## Mg2Au2Zn (Immm)
DFT-r2SCAN results
mean Bader charge (Mg): 1.59 e
mean Bader charge (Au): -1.67 e
mean Bader charge (Zn): 0.17 e

## Ba2HfSe4 (I4/mmm)
r²SCAN and r²SCAN+rVV10 results
electronic permittivity: 7.15
ionic permittivity: 27.7
refractive index: 2.67
birefringence: 0.171
reflectance below the gap: 0.207
electronic polarisability: 34.6 Å³ per formula unit

## Cd4HgZnSe6 (P3m1)
SG4 results
lowest optical phonon at the zone centre (negative if imaginary): 16.47 cm⁻¹

## AgAu2Sn4 (C2/m)
DFT-r2SCAN results
nearest neighbours (Au–Sn): 2.75 Å
nearest neighbours (Ag–Sn): 2.86 Å

## Mo4Ir5Zn (P4/mmm)
DFT-r2SCAN results
plasma frequency: 6.56 eV
rms Fermi velocity: 7.13 ×10⁵ m/s
resistivity times mean free path: 8.59 ×10⁻¹⁶ Ω m²
lowest plasma frequency: 5.03 eV
highest plasma frequency: 7.21 eV
resistivity times mean free path along best axis: 7.08 ×10⁻¹⁶ Ω m²

## Ag4CaSb2 (R-3m)
vdW-DF-cx results
density of states within about 0.2 eV of the Fermi level: 0.162 states/eV per atom

## HfZrO4 (Pc), pair made of a La atom occupying a Hf lattice site and an Y atom occupying a Hf lattice site, an ordered alloy
DFT-HSE06 results
remark: the host may rearrange around La_Hf–Y_Hf(+1); the host may rearrange around La_Hf(+1)
binding energy (positive if they attract) (La_Hf(+1) + Y_Hf(0) → La_Hf–Y_Hf(+1)): 0.83 eV

## CaAlSiH (P3m1)
DFT-r2SCAN results
remark: without LO-TO splitting
top optical phonon: 1308 cm⁻¹

## Hf3Zr5N8(10-11) slab (R-3m), terminated by a half-occupied layer of Hf2Zr2, with 4 N beneath
DFT-r2SCAN results
work function: 4.0 eV

## CaS2C2O6F6 (R-3), -2.4% biaxial strain in the (0001) plane
r²SCAN+D3(BJ) results
mean distance to the nearest neighbour: 1.449 Å
shortest distance from F to its first shell of neighbours: 1.341 Å
longest distance from F to its first shell of neighbours: 1.341 Å
strain normal to the (0001) plane: 1.384 %

## Sr2CaAgN (P4/mmm)
r²SCAN+rVV10 results
plasma frequency: 3.35 eV
rms Fermi velocity: 4.59 ×10⁵ m/s
resistivity times mean free path: 21.9 ×10⁻¹⁶ Ω m²
lowest plasma frequency: 3.22 eV
highest plasma frequency: 3.41 eV
resistivity times mean free path along best axis: 21.6 ×10⁻¹⁶ Ω m²

## HgC2NH8Br3 (P21/m)
r²SCAN+rVV10 results
mean Bader basin volume (N): 12.7 Å³
mean Bader basin volume (H): 5.4 Å³
mean Bader basin volume (Hg): 24.5 Å³
mean Bader basin volume (C): 9.1 Å³
mean Bader basin volume (Br): 38.2 Å³

## LiCrS2 (C2/m)
DFT-PBEsol results
density: 3.424 g/cm³
mean distance to the nearest neighbour: 2.418 Å
lattice constant a: 5.818 Å
lattice constant b: 3.442 Å
lattice constant c: 5.960 Å
β of the conventional cell: 90.50 °
measured: LiCrS2 (ordered NiAs type, P-3m1): density 3.26 g/cm³ (X-ray density, X-ray diffraction)

## Co4Ni4AsP3 (I4mm), at 5 GPa
DFT-r2SCAN results
lowest optical phonon at the zone centre (negative if imaginary): 53.75 cm⁻¹

## GeCl2 (C2/c)
r²SCAN+rVV10 results
field gradient Vzz (Ge): 10.6 ×10²¹ V/m²
field gradient's asymmetry (Ge): 0.99
quadrupole coupling size (Ge): 50.1 MHz
highest NQR line (Ge): 7.65 MHz
field gradient Vzz (Cl): 12.9 ×10²¹ V/m²
field gradient's asymmetry (Cl): 0.87

## MoTe2 (R-3m), temperature: 600, bands: hse06, carriers: holes, doping: 19
phonons at Γ and the response to a field (r²SCAN+rVV10) results
static permittivity, as AMSET was given it: 16.3
polar phonon's effective energy: 32 meV

## Ba2YSe3 (C2/m), at 300 K
r²SCAN+rVV10 results
cubic forces at classical thermal displacements percent of harmonic: 18
four phonon percent of heat carrying phonons scattering: 7
tunnelling percent of conductivity: 3

## C2H4O2SeS (Pc)
r²SCAN+D4 results
energy of formation: -0.3 eV per atom

## interface of ZnO with Mg0.0625Cd0.125Zn0.8125O, coherently strained to (10−10)-oriented GaN
HSE06 with spin–orbit coupling results
remark: this method failed a lab check: barrier for holes
hole barrier from the first layer into the second: -0.034 eV

## Sr4GeN4 (P21/c)
DFT-r2SCAN results
net moment: 0.0 μB per atom

## Ca2PdInN (P4/mmm)
DFT-HSE06 results
remark: without LO-TO splitting
top optical phonon: 374 cm⁻¹

## LiMgScF6 (P42nm)
r²SCAN shifted to the HSE06 gap results
refractive index at long wavelengths: 1.44
electronic permittivity: 2.07
refractive index at 589 nm: 1.44
birefringence at long wavelengths: 0.027
birefringence at 589 nm: 0.028
Abbe number: 96

## YbCrTeO6 (P-31c)
r²SCAN+U results
net moment: 0.0 μB per atom

## EuThSi2O7 (C2)
r²SCAN shifted to the HSE06 gap results
calculated onset above band gap: 0.69 eV
onset of direct absorption at 10 per μm: 3.24 eV
direct absorption at 589 nm: 0.00 per μm
efficiency of an ideal solar cell 0.5 μm thick by direct absorption: 6.8 %

## La(SO4)Cl (P21/c)
DFT-HSE06 results
calculated band gap: 6.5 eV

## C20H40CoN4O12 (P-1)
r²SCAN+rVV10 shifted to the HSE06 gap results
onset of direct absorption at 1 per μm: 3.69 eV
calculated onset above band gap: 0.02 eV
onset of direct absorption at 10 per μm: 5.76 eV
direct absorption at 589 nm: 0.00 per μm
efficiency of an ideal solar cell 0.5 μm thick by direct absorption: 0.5 %

## RbAuCl4 (C2/c)
DFT-r2SCAN results
volume: 30 Å³ per atom
measured: volume 29.33 Å³/atom (diffraction)

## FePd2Ni (I4/mmm)
PET-OMat-S (machine-learned potential) results
bulk modulus: 137 GPa

## K3Y3ZrSe8 (R-3m)
DFT-HSE06 results
calculated band gap: 2.2 eV

## BeAs2 (C2/c)
DFT-r2SCAN results
hole Frohlich coupling: 0.017
hole polaron binding: 0.88 meV
hole polaron mass: 0.25 m_e
mean longitudinal polar phonon: 53 meV

## YSbS3 (P21/m), Pm on Y's site, in the growth that favours it most
r²SCAN+rVV10 with HSE06 band edges results
formation energy with Fermi level in mid gap: 0.13 eV

## NASICON-type NaZr2(AsO4)3
DFT-HSE06 results
calculated least direct gap: 5.98 eV
calculated band gap with spin-orbit coupling: 5.98 eV